With r2SCAN, we obtain for HfTaMo6 [Amm2] a calculated band gap of 0.00 eV.
Calculations on Ba₂PtAu₆Zn [C2/m, monoclinic] with HSE06 yield a calculated band gap of 0.00 eV.
With PBEsol, we obtain for the (11-20) surface of InGaTe [P3m1] (4.2 Å film) (remark: doubtful: the gap is so narrow that the bands may be crossed or inverted) a calculated band gap of 0.08 eV.
With HSE06, we obtain for Rb₃Sc₂AlSb₃H₃ [R3, rhombohedral] a calculated band gap of 2.27 eV.
Calculations on NbMo₂Se₂Te₄ [P3m1, trigonal] (at a pressure of 4.5 GPa) with r2SCAN+rVV10 yield a calculated band gap of 0.00 eV.
With r2SCAN, we obtain for ScMn₂Sn₂ [I4/mmm, tetragonal] (remark: not the ground state) a calculated band gap of 0.00 eV.
Calculations on wolframite-type gallium orthotantalate with GW (G₀W₀@HSE06) yield a calculated band gap of 5.81 eV. In experiments on it, the band gap is 4.61 eV (powder, diffuse reflectance).
Calculations on Y6AsO12 [R-3] with r2SCAN yield a calculated band gap of 0.00 eV.
Calculations on FrCrV₂O₇ [P2/c, monoclinic] with HSE06 yield a calculated band gap of 3.13 eV.
Calculations on EuSn(AsO₄)₂ [C2/m, monoclinic] with r2SCAN yield a calculated band gap of 0.00 eV.
With PBEsol, we obtain for Ca₂MgSi₂S₇ [P4̄2₁m, tetragonal] a calculated band gap of 2.97 eV.
With G0W0 with spin-orbit coupling, we obtain for pabstite (BaSnSi₃O₉) a calculated band gap of 7.14 eV.
With HSE06, we obtain for Sr₂La₂CuMnO₈ [C2/m, monoclinic] a calculated band gap of 1.55 eV.
With r2SCAN, we obtain for CsWF7 [Pa-3] a calculated band gap of 4.98 eV.
Calculations on Nb₃TaTiMo₂ [R3̄m, rhombohedral] (periodic 2/2 multilayer) with r2SCAN+D3(BJ) yield a calculated band gap of 0.00 eV.
Calculations on Sc₂Ag₃Zn₄ [P3̄m1, trigonal] with r2SCAN yield a calculated band gap of 0.00 eV.
With r2SCAN+D3(BJ)+SOC, we obtain for CaBiS₂Br [C2/m, monoclinic] a calculated band gap of 1.85 eV.
Calculations on Cu₂InGaTe₄ [Fmm2, orthorhombic] with PBEsol+D3(BJ) yield a calculated band gap of 0.00 eV. Experimentally, Cu2InGaTe4 (alloy, I-42d) has a band gap of 1.27 eV (film, optical absorption).
Calculations on Sr₂FeRh₂ [C2/c, monoclinic] with HSE06 yield a calculated band gap of 0.00 eV.
With r2SCAN+rVV10, we obtain for BaHgGa₂Br₈ [R3̄, rhombohedral] a calculated band gap of 2.47 eV.
Calculations on YTaN₂ [P6₃/mmc, hexagonal] with HSE06 yield a calculated band gap of 0.00 eV.
Calculations on C₈H₁₂N₂O₆ [P2₁, monoclinic] with r2SCAN+rVV10 yield a calculated band gap of 4.63 eV.
Calculations on Na₂TmReN₄ [Pmn2₁, orthorhombic] with r2SCAN (remark: 4f levels left out) yield a calculated band gap of 2.96 eV.
With r2SCANh, we obtain for FeSi-type ruthenium monosilicide a calculated band gap of 0.73 eV. Experimentally, it has a band gap of 0.31 eV (activated resistivity).